Calculated properties

We ran r2SCAN shifted to the HSE06 gap on RaLuF5 (radium lutetium fluoride) (#15) and found that its index of refraction at 589 nm along a principal axis tilted 28° from a is 1.57, its index of refraction at 589 nm for light polarized 30° from the c-axis is 1.58 and its refractive index along the b axis at 589 nm is 1.58.

We ran r2SCAN shifted to the HSE06 gap on Mg2CdS3 (magnesium cadmium sulfide) (#43) and found that its direct absorption onset at α = 1 μm⁻¹ is 3.60 eV, its computed onset energy in excess of the band gap Eg is 0.03 eV, its direct absorption onset at α = 10 μm⁻¹ is 4.46 eV, its 589 nm absorption coefficient due to k-conserving transitions is 0.00 per μm and its ideal solar cell efficiency η (thickness L = 0.5 μm, direct absorption) is 0.9 %.

When the InAsP (P fraction 0.9375)/GaPSb (Sb fraction 0.625) interface, coherently strained to (001)-oriented InP is calculated with HSE06 + spin-orbit coupling, the CBM of GaP0.375Sb0.625 relative to InAs0.0625P0.9375 is 0.434 eV, the VBM of InAs0.0625P0.9375 relative to GaP0.375Sb0.625 is -0.764 eV, the computed energy gap of InAs0.0625P0.9375 is 1.309 eV and the computed energy gap of GaP0.375Sb0.625 is 0.979 eV.

When K2NbI2Br4 (C2/m) is calculated with DFT-HSE06, the computed Eg (direct) is 1.55 eV.

We ran GFN1-xTB (tight binding) on InGa5P2As4 (#6) (ε_biax = +2.4% in the (001) plane) and found that its atomic volume is 24.4 Å³/atom.

We ran r2SCAN+rVV10 on an antimony-for-tellurium substitution in MoSeTe (#186) (25% Sb doping) and found that its lattice constant a is 3.396 Å, its lattice parameter c is 13.68 Å, its mean dopant-site bond length (CN = 3) is 2.861 Å and its relative change in mean atomic volume is -1.235 %.

When the Ni-Au-Zn compound NiAu4Zn5 (#123) is calculated with DFT-r2SCAN, the minimum nickel–zinc bond distance d_min is 2.51 Å and the minimum gold–zinc bond distance d_min is 2.71 Å.

We ran r2SCAN+U on Ni2CoO4 spinel (#227) and found that its saturation magnetization is 0.17 T and its spin polarization of the density of states at the Fermi level is -100 %.

We ran DFT-r2SCAN on the Mn-Au-Sn compound MnAuSn (#216) and found that its bare intraband plasma frequency ħω_p is 5.86 eV, its lowest plasmon energy is 12.76 eV, its solar energy absorption of an opaque layer is 44 %, its visible light transmission (VLT) through a 10 nm film is 36 % and its mean imaginary part of the interband dielectric function from 800 to 2500 nm is 14.

When a substitutional phosphorus dopant adjacent to a substitutional sulfur dopant in carbon (#227) is calculated with DFT-HSE06, the complex binding energy (positive means attraction) for P(C)^{+} + S(C)^{+} ⇌ (P(C)–S(C))^{2+} is -1.84 eV, the complex binding energy (positive means attraction) for P(C)^{+} + S(C)^{0} ⇌ (P(C)–S(C))^{+} is -0.26 eV, the complex binding energy (positive means attraction) for P(C)^{0} + S(C)^{-} ⇌ (P(C)–S(C))^{-} is 2.07 eV and the complex binding energy (positive means attraction) for P(C)^{0} + S(C)^{-} + e⁻ ⇌ (P(C)–S(C))^{2-} is 2.19 eV.

We ran DFT-r2SCAN on Pt6Zn5In (Immm) and found that its 11 component of the elastic stiffness tensor in Voigt notation is 268 GPa, its 12 component of the elastic stiffness tensor in Voigt notation is 157 GPa, its 13 component of the elastic stiffness tensor in Voigt notation is 161 GPa, its 22 component of the elastic stiffness tensor in Voigt notation is 247 GPa, its 23 component of the elastic stiffness tensor in Voigt notation is 149 GPa and its 33 component of the elastic stiffness tensor in Voigt notation is 264 GPa.

When the Ba-Ag-Ga compound BaAg2Ga2 (#139) is calculated with PBEsol+D3(BJ), the ΔHf is -0.31 eV/atom.

We ran DFT (LDA) on the Mg-In compound MgIn2 (#139) (+4.5% strain along the [110] axis, no transverse cell relaxation) and found that its electronic DOS in a window of about ±0.2 eV centered on the Fermi energy is 0.436 states/eV per atom, its Fermi velocity averaged over the Fermi surface is 11.17 10⁵ m/s, its E_strained − E_unstrained is 6.430 meV/atom and its uniaxial tensile stress (negative in compression) is 2.362 GPa.

We ran r2SCAN, with independent particles on the Ca-La-Au compound Ca3La3Au4 (#38) and found that its film extinction coefficient at 193 nm is 1.95 and its thin-film refractive index (n) at λ = 193 nm is 1.38.

We ran DFT-r2SCAN on the Hf-Zn compound Hf3Zn5 (#63) and found that its imaginary part of the interband dielectric function at 3 eV is 11 and its imaginary part of the interband dielectric function at 5 eV is 8.5.

When Si2HI (#4) is calculated with r2SCAN+rVV10, the minimum silicon–hydrogen bond distance d_min is 1.49 Å, the distance between nearest silicon atoms is 2.34 Å and the minimum silicon–iodine bond distance d_min is 2.47 Å.

We ran DFT-r2SCAN on AgAu7Ga2Sn2 (I4/mmm) and found that its ρλ along the worst axis is 37.0 ×10⁻¹⁶ Ω m².

We ran DFT-r2SCAN on the Ca-Au-In compound CaAuIn2 (#63) and found that its electron–phonon mass-enhancement parameter λ is 0.28, its partial λ of the lowest three phonon branches relative to λ_tot is 31 %, its superconducting critical temperature Tc is 0.00 K, its anisotropic superconducting transition temperature is 0.00 K, its phonon-enhanced Sommerfeld coefficient is 3.4 mJ/(K² mol of formula units) and its Fermi-level density of states g(EF) summed over spin is 0.28 per eV per atom.

When amorphous Zr51Hf49 oxynitride with 34% N is calculated with r2SCAN with HSE06's shift (remark: a learned potential made the glass), the computed E_Tauc is 3.380 eV and the real part of the refractive index at 633 nm is 2.448.

When Mg5SeS4 (#160) is calculated with HSE06+D3, the computed Eg is 3.49 eV.

We ran DFT-r2SCAN on orthorhombic antiperovskite Ca3AsN and found that its atomic volume is 21.3 Å³/atom. In experiments on it, the volume is 21.54 Å³/atom (diffraction).

When Sc3SeS3 (Cm) (wavelength: 1000, thickness: 10) is calculated with DFT-r2SCAN, the CIELAB yellow-blue coordinate b* is -11, the chroma √(a*² + b*²) is 11, the flat-surface absorptance averaged over the solar spectrum is 74 %, the light transmittance τv of a layer of thickness 10 nm under daylight illumination is 80 %, the photon-energy span of the hyperbolic band is 0.18 eV and the reflectance contrast between polarisations at 1000 nm is 10 points.

We ran DFT-r2SCAN on the Mg-Hf-Pd compound MgHf3Pd4 (#123) and found that its Fermi-level DOS projected onto Hf 5d orbitals (per eV per Hf atom) is 1.15 and its Fermi-level DOS projected onto Pd 4d orbitals (per eV per Pd atom) is 0.27.

When stannite-type Cu2ZnSiTe4 is calculated with DFT-HSE06, the computed widest band gap in the vicinity of the Fermi level is 1.044 eV and the computed HOMO-LUMO gap is 1.044 eV. As measured, it has a band gap of 1.47 eV (stannite, 300 K, direct).

We ran r2SCAN+rVV10 on GeTa2Te4 (#14) and found that its mean Bader atomic volume of germanium is 17.7 Å3, its mean Bader atomic volume of tantalum is 15.0 Å3 and its mean Bader atomic volume of tellurium is 34.2 Å3.

When Ag5Cl (silver chloride) (#164) is calculated with DFT-r2SCAN, the bulk elastic modulus is 81 GPa.

When ZnCoGeO4 (P4122) (at 300 K) is calculated with r2SCAN+U, the cubic-to-harmonic force ratio in percent at classical thermal displacements is 14, the percentage of the inverse lifetime of heat-carrying phonons due to four-phonon collisions is 4 and the coherence contribution to lattice thermal conductivity in percent is 3.

When HfZrSe3Te (#156) (-2.25% uniaxial deformation along [1-100]) is calculated with HSE06+D3(BJ), the lowest zone-centre optic mode frequency (negative when imaginary) is 29.77 1/cm.

We ran r2SCAN + spin-orbit coupling on electrons in the conduction band of cubic hafnium oxide (#225) and found that its Seebeck coefficient at 600 K and a carrier concentration of 1e+18 cm⁻³ is -686 uV/K, its Seebeck coefficient at 600 K and a carrier concentration of 1e+19 cm⁻³ is -488 uV/K, its Seebeck coefficient at 600 K and a carrier concentration of 1e+20 cm⁻³ is -295 uV/K and its Seebeck coefficient at 600 K and a carrier concentration of 1e+21 cm⁻³ is -134 uV/K.

When the Lu-Th-Pt compound LuThPt2 (#38) is calculated with DFT-r2SCAN, the electron occupation of the 5d subshell per lutetium atom is 1.9, the centre of gravity of the occupied Lu 5d states with respect to the Fermi energy is -2.72 eV, the electron occupation of the 4f subshell per lutetium atom is 14, the centre of gravity of the occupied Lu 4f states with respect to the Fermi energy is -5.07 eV, the electron occupation of the 6d subshell per thorium atom is 2.8 and the centre of gravity of the occupied Th 6d states with respect to the Fermi energy is -3.11 eV.

We ran DFT-HSE06 on an indium vacancy in AgZnInTe3 (silver zinc indium telluride) (#8) (remark: further charges may be stable) and found that its (3-/2-) triple acceptor level above the valence band is 0.68 eV and its (3-/2-) triple acceptor level below the conduction band is 0.34 eV.

When C14H12BrNO (#4) is calculated with r2SCAN+rVV10, the mean Bader charge on carbon atoms is 0.11 e, the mean Bader charge on hydrogen atoms is 0.09 e, the mean Bader charge on oxygen atoms is -1.16 e, the mean Bader charge on nitrogen atoms is -1.33 e and the mean Bader charge on bromine atoms is -0.07 e.